DFT results

vacancy-ordered double perovskite cesium hexachlorotellurate [Fm-3m], holes
functional: r2SCAN + spin-orbit coupling
highest power factor over relaxation time (300 K): 20 ×10¹⁰ W/(m K² s)
highest power factor over relaxation time (600 K): 27 ×10¹⁰ W/(m K² s)
highest power factor over relaxation time (900 K): 28 ×10¹⁰ W/(m K² s)

iodine trifluoride [Pnma]
functional: r2SCAN+rVV10
calculated band gap: 2.5 eV

BaSb2As [C2/m]
functional: r2SCAN+rVV10
field gradient Vzz (Ba): 3.25 ×10²¹ V/m²
field gradient's asymmetry (Ba): 0.95
quadrupole coupling size (Ba): 18.5 MHz
highest NQR line (Ba): 10.6 MHz
field gradient Vzz (Sb): -45.3 ×10²¹ V/m²
field gradient's asymmetry (Sb): 0.44

cadmium titanium oxide [R3c]
functional: DFT-HSE06
calculated band gap: 4.1 eV
experiment: CdTiO3 (Pnma): band gap = 2.8 eV (powder, diffuse reflectance)

Pb2ScLiO6 [R3], +0.8% uniaxial strain along [11-20]
functional: DFT-PBEsol
remark: doubtful
mean electronic relative permittivity: 6.302
long-wavelength refractive index (mean over directions): 2.510

Sr4Fe4O11 [Cmmm], at 300 K
functional: r2SCAN+U
lattice thermal conductivity: 3.5 W/(m K)
isotopically pure lattice thermal conductivity: 3.5 W/(m K)
lattice thermal conductivity in 100 nm grains: 2.8 W/(m K)
lattice thermal diffusivity: 1.3 mm²/s
isochoric heat capacity: 2.78 MJ/(m³ K)
heat capacity weighted anharmonic linewidth percent of frequency: 3.0

K2Mg2Si2O7 [P-31m], at 1.5 GPa
functional: SevenNet-0+D3(BJ) (machine-learned potential)
volume: 11 Å³/atom

sodium gallate [Pna2_1], Si-on-Ga substitution, in the growth that favours it most
functional: r2SCAN with HSE06 band edges
formation energy with Fermi level in mid gap: -1.20 eV

antimony [Fm-3m]
functional: DFT (LDA)
density of states within about 0.2 eV of the Fermi level: 0.686 states/eV per atom
mean Fermi velocity: 14.05 10⁵ m/s

SrCaCo4Ga4 [P2/c], 2 + 2 superlattice
functional: DFT-PBEsol
formation energy: -0.2 eV/atom

Mn2KCsCl6 [C2/c]
functional: r2SCAN+U+rVV10
volume: 32 Å³/atom

NbSn2TiSe3S5 [Pm]
functional: MS-PBEl
calculated band gap: 0.0 eV

KSH [P21/m]
functional: DFT-r2SCAN
rms displacement along one axis at 298 K (K): 0.177 Å
rms displacement along one axis at 298 K (H): 0.276 Å
rms displacement along one axis at 298 K (S): 0.173 Å

PaCoTe2 [R3m]
functional: r2SCAN+rVV10
volume: 28 Å³/atom

C16H14CuIN2S3 [P-1]
functional: r2SCAN+rVV10
bulk modulus: 12 GPa

Co2Ni8Rh [C2/m]
functional: DFT-r2SCAN
formation energy: 0.0 eV/atom

Ga2Al2PAs3 [Fmm2], -0.75% biaxial strain in the (001) plane
functional: B1WC
calculated smallest direct gap: 2.141 eV

Zn2NaRbP2 [P-3m1], Na-on-Zn antisite defect
functional: DFT-HSE06
remark: further charges may be stable
transition level above valence band (0/-1): 0.47 eV
transition level below conduction band (0/-1): 1.15 eV

SnSi9 [I-4], on the lattice of GeSi9
functional: B1WC
calculated band gap: 1.2 eV

Fe2Nd2O3Se2 [I4/mmm], at 600 K
functional: DFT-r2SCAN
frequency below which heat is carried in 100 nm grains (50%): 92 cm-1
frequency below which heat is carried in 100 nm grains (90%): 411 cm-1

C2H7NS [Cc]
functional: r2SCAN+rVV10
highest phonon frequency: 3088 cm-1
mean phonon frequency: 1294 cm-1
Debye temperature of the mean phonon frequency: 2482 K
widest phonon gap: 1123 cm-1
zero point energy: 240.6 meV/atom
isochoric specific heat at 298 K: 1.17 J/(g K)

PuBaLiSe3 [Cmcm]
functional: r2SCAN+rVV10
largest spin moment within a sphere: 4.80 μB

AlCo5 [P-62m], at 4 GPa
functional: DFT-r2SCAN
net magnetic moment: 1.4 μB/atom

YSc2Ag [Pnma]
functional: DFT-r2SCAN
states at the Fermi level per eV per atom of its element (Y 4d): 0.68
states at the Fermi level per eV per atom of its element (Sc 3d): 0.87
states at the Fermi level per eV per atom of its element (Ag 4d): 0.050